Task: estimate the r2SCAN result for IrB2 in Pmmn (remark: has imaginary modes; without LO-TO splitting).
Answer: highest optical phonon frequency at Γ 743 cm-1

Q: What does r2SCAN give for tetragonal KRh2SbAs in I4mm, #107?
A: The calculated E_gap with SO coupling is 0.00 eV.

Task: estimate the r2SCAN result for monoclinic SrPt3Sb2 in C2/m, #12.
Answer: N(EF) with SOC 0.47 per eV per atom

Q: What does r2SCAN shifted to the HSE06 gap give for K2B4O5(OH)4 in Pbcn?
A: The index of refraction for a-polarized light (589 nm) is 1.52, the index of refraction for b-polarized light (589 nm) is 1.49 and the refractive index along the c axis at 589 nm is 1.53.

Task: estimate the r2SCAN result for cubic Sc2RuSn in Fm-3m, #225.
Answer: ΔEf -0.6 eV/atom

Q: What does LDA (VWN) give for tetragonal Rb2CaMgAs2 in P-4m2, #115?
A: The calculated direct band gap is 0.986 eV.

Q: What does r2SCAN give for orthorhombic LaIrSn2 in Cmcm, #63?
A: The Fermi-level DOS projected onto La 5d orbitals (per eV per La atom) is 0.53, the Fermi-level DOS projected onto La 4f orbitals (per eV per La atom) is 0.089, the Fermi-level DOS projected onto Ir 5d orbitals (per eV per Ir atom) is 0.42, the Fermi-level DOS projected onto Sn 5s orbitals (per eV per Sn atom) is 0.044 and the Fermi-level DOS projected onto Sn 5p orbitals (per eV per Sn atom) is 0.26.

Q: What does r2SCAN give for cubic CuSnBi in F-43m, #216 (P = 3 GPa)?
A: The volume is 23 Å^3/atom.

Q: What does r2SCAN give for hexagonal Mg3NiRu2Sn3 in P-62m, #189?
A: The reflectivity at 450 nm is 40 %, the reflectivity at 550 nm is 40 %, the reflectivity at 633 nm is 47 % and the reflectivity at 650 nm is 47 %.

Q: What does r2SCAN+rVV10 shifted to the HSE06 gap give for RbSc2Cl6 in C2/m?
A: The refractive index in the long-wavelength limit is 1.86, the high-frequency relative permittivity is 3.46, the 589 nm refractive index is 1.88, the birefringence in the long-wavelength limit is 0.420, the birefringence Δn at 589 nm is 0.491 and the optical absorption edge at 1 μm⁻¹ (direct transitions only) is 1.72 eV.

Q: What does r2SCAN give for NaVO2F2 in P21?
A: The αh is 6.61 and the average LO phonon energy is 64 meV.

Task: estimate the PBEsol+DMFT result for tetragonal FeAg9Zn2 in P4/mmm, #123.
Answer: max. long-lived d moment (PM state) 2.817 μB and largest instantaneous d-shell moment m_inst 2.881 μB

Task: estimate the r2SCAN+rVV10 result for Cd(0001) on Al2O3(100) (β-gallia structure) (remark: this method failed a lab check: a work of adhesion's change between two substrates).
Answer: interfacial cleavage energy 0.410 J/m², adhesion work (no more than twice the surface energy of the metal) 0.405 J/m² and contact angle (CA) 96.8 degrees

Q: What does HSE06 give for the O self-interstitial neighboring a Ge-on-La substitution in hexagonal La2O3 in P-3m1, #164?
A: The binding energy Eb (positive means attraction) for EF at midgap is 1.18 eV and the binding energy Eb (positive means attraction) for neutral defects is 1.84 eV.

Task: estimate the r2SCAN+rVV10 result for triclinic RbAg2TcCl8 in P-1, #2.
Answer: max. atomic-sphere spin moment ms 2.01 μB

Q: What does r2SCAN give for tetragonal Na5YW4O16 in I41/a, #88?
A: The volume is 14 Å^3/atom.
In the lab, Na5YW4O16 (I41/a) shows a volume of 14.26 Å³/atom (300 K, diffraction).